Measured properties

CeIrSi (P213, Z = 4) by measurement -> unit cell volume 249 Å³, or 20.75 Å³ per atom
Ti2SC (211 MAX phase, P63/mmc, Z = 2) by measurement -> unit cell volume 100.5 Å³, or 12.56 Å³ per atom
CuC5ON6H5 (P21/c, 72 atoms per cell, 298 K, diffraction) by measurement -> unit cell volume 782.1 Å³, or 10.86 Å³ per atom
Nb3Ge (A15, Pm-3n, Z = 2, CVD, unirradiated, about 76 at% Nb, X-ray diffraction) by measurement -> unit cell volume 136 Å³, or 16.99 Å³ per atom
LiSb3O8 (P21/c, 24 atoms per cell, diffraction) by measurement -> unit cell volume 268.7 Å³, or 11.20 Å³ per atom
K4Sn9 (P21/c, 52 atoms per cell, 293 K, diffraction) by measurement -> unit cell volume 1953 Å³, or 37.56 Å³ per atom
HoGeAu (P63mc, 6 atoms per cell, single crystal, 295 K, single-crystal X-ray diffraction) by measurement -> unit cell volume 121.6 Å³, or 20.27 Å³ per atom
PdTe2 (P-3m1, Z = 1) by measurement -> unit cell volume 72.01 Å³, or 24.00 Å³ per atom